First-principles data

Compound  Symmetry  System  experimental value  Functional  Remark  Result
YAu2O4  No. 15  -  -  r2SCAN  -  elastic stiffness constant C46 -8.2 GPa
SiSb  No. 12  -  -  r2SCAN+rVV10  -  monolayer electron affinity 3.78 eV; monolayer thickness between outermost atomic centers 4.99 Å; basal spacing of the crystal 7.32 Å; minimum interlayer atom–atom distance 3.86 Å
Pb2SeTe  No. 25  uniaxial [010] strain of +1.6%  -  LDA  -  cell volume per atom 30 Å3/atom
AgSi2BO6  No. 15  -  -  r2SCAN  -  Ag 4d electron count per atom (filled states) 9.9; occupied Ag 4d band center relative to the valence band maximum -1.63 eV; Si 3p electron count per atom (filled states) 0.9; occupied Si 3p band center relative to the valence band maximum -6.46 eV; B 2p electron count per atom (filled states) 1.0; occupied B 2p band center relative to the valence band maximum -7.18 eV
cubic NiAl (110)/rhombohedral MgPdF6 (21-3-2) stack  -  -  -  r2SCAN+rVV10  this method failed a lab check: work of separation  work of separation 4.29 J/m2
CdZn3S4  No. 215  -  Cd0.25Zn0.75S (alloy, P63mc): band gap = 3.2 eV (film, optical absorption)  G0W0 with the Wannier-Mott model (from r2SCAN)  with the binding by the Wannier-Mott model  theoretical E_g^opt (G0W0+BSE) 3.10 eV; G0W0-BSE energy of the first direct exciton 3.10 eV
InAlP2  No. 156  uniaxial [0001] strain of -0.75%  Al0.5In0.5P (alloy, F-43m): smallest direct gap = 2.69 eV (film, 5 K)  HSE06  -  theoretical bandgap 2.2 eV
Li2NiN  No. 191  -  -  r2SCAN  -  theoretical density 3.36 g/cm^3; cohesion energy 3.53 eV per atom
Mn2ZnGa  Fm-3m  (110) surface, 8.3 Å film  -  PBEsol  -  magnetization M 1.4 Bohr magnetons per atom
C15H16ClCuN3O2  P-1  -  -  r2SCAN+rVV10  -  average partial charge on nitrogen by Bader partitioning -0.98 e; average partial charge on hydrogen by Bader partitioning 0.10 e; average partial charge on copper by Bader partitioning 1.12 e; average partial charge on carbon by Bader partitioning 0.22 e; average partial charge on oxygen by Bader partitioning -1.19 e; average partial charge on chlorine by Bader partitioning -0.68 e
Nb4Ru2NiAl9  No. 99  -  -  r2SCAN  -  theoretical density 5.979 g/cm^3; mean NN distance 2.701 Å; unit-cell edge length a 3.943 Å; c 15.63 Å; ⟨d_NN⟩ (Nb site, 12-fold coordination) 2.783 Å
Sm10Au3As8O10  No. 87  -  -  r2SCAN  -  E_f -2.4 eV per atom
Sr2SnO4  No. 64  antimony substitutional on tin  -  r2SCAN with HSE06 band edges  further charges may be stable  number of unpaired electrons in the +1 charge state 0.00; number of unpaired electrons in the 0 charge state 1
monteponite (CdO)  -  -  -  BLYP  -  electronic density of states near the Fermi level (within about 0.2 eV) 0.296 states/eV per atom; average band velocity magnitude at E_F 2.128 10⁵ m/s
TlCrCl3  No. 62  -  -  r2SCAN+U+rVV10  -  E_hull 12 meV atom⁻¹; theoretical density 4.95 g/cm^3; spin-orbit-corrected formation energy per atom -1.255 eV per atom
glassy Si-Y-O-N (cation ratio Si:Y = 76:24, N/(N+O) = 0.69)  -  -  -  r2SCAN with HSE06's shift  a learned potential made the glass  theoretical Tauc bandgap E_g 4.345 eV; index of refraction (n) for 633 nm light 1.997